First-principles data

## Cs$_{2}$KGaAs$_{2}$ [Ibam, orthorhombic]
r²SCAN+rVV10 results
principal component of the electric field gradient at the cesium site: -9.78 ×10²¹ V/m²
Cs quadrupolar asymmetry parameter η$_{Q}$: 0.63
size of the Cs NMR quadrupolar coupling C$_{Q}$: 0.811 MHz
Cs NQR frequency ν$_{NQR}$ (highest line): 0.166 MHz
principal component of the electric field gradient at the potassium site: -3.64 ×10²¹ V/m²
K quadrupolar asymmetry parameter η$_{Q}$: 0.62

## Ca3Ga2N4 [C2/c]
r2SCAN meta-GGA results
average ħω_LO: 62 meV

## MgPt3Sn5 [C2/c]
r2SCAN meta-GGA results
Pt 5d partial density of states at the Fermi level per eV per Pt atom: 0.18
Sn 5s partial density of states at the Fermi level per eV per Sn atom: 0.10
Sn 5p partial density of states at the Fermi level per eV per Sn atom: 0.29

## PbPtN [P4$_{2}$/mmc, tetragonal]
SevenNet-l3i5 (machine-learned potential) results
lowest Γ-point phonon frequency excluding acoustic modes (imaginary reported as negative): -26.21 cm-1

## Sc$_{3}$In$_{3}$BN$_{7}$ [R3m, rhombohedral]
DFT (PBEsol) results
lowest Γ-point phonon frequency excluding acoustic modes (imaginary reported as negative): -606.9 cm-1

## AgCu$_{2}$NbSe$_{4}$ [P$\bar{4}$2m, tetragonal], for T = 600 K
r²SCAN+rVV10 results
frequency at which the normalised accumulated lattice thermal conductivity reaches 50%: 26 cm-1
frequency at which the normalised accumulated lattice thermal conductivity reaches 90%: 58 cm-1

## Ga2O3 [Pbcn], (010) surface, 5.0 Å film
DFT-LDA results
remark: doubtful: it includes the strain energy of another functional's geometry
surface energy: 1.73 J m-2

## EuIr$_{2}$Si$_{2}$ [I4/mmm, tetragonal]
DFT (PBEsol) results
remark: in its own antiferromagnetic order
magnetic moment per atom: 0.00 μ_B/atom

## Sb$_{4}$Te$_{3}$ (0001) surface [R$\bar{3}$m, rhombohedral]
r²SCAN+D4 results
E$_{vac}$ − E$_{F}$: 4.40 eV

## Au$_{2}$O$_{3}$ [Fdd2, orthorhombic]
r2SCAN meta-GGA results
one-dimensional rms displacement of Au atoms at 0 K: 0.028 angstrom
one-dimensional rms displacement of O atoms at 0 K: 0.052 angstrom

## Y$_{3}$Mg$_{3}$CuSn$_{2}$ [P$\bar{6}$2m, hexagonal]
r2SCAN meta-GGA results
rigidity modulus: 42.6 GPa
Young's modulus: 105 GPa
Poisson's ratio: 0.23
ρ: 4.97 g cm⁻³
modulus of hydrostatic compression: 65.0 GPa
A^U: 1.0

## KIn(TeO3)2 [Pnma]
vdW-DF3-opt2 results
cell length a: 13.196 angstrom
cell parameter along the b axis: 5.900 angstrom
length of lattice vector c: 8.118 angstrom
experimental value: a = 13.304, b = 5.834, c = 8.251 Å (298 K, diffraction, on the paper's own axes)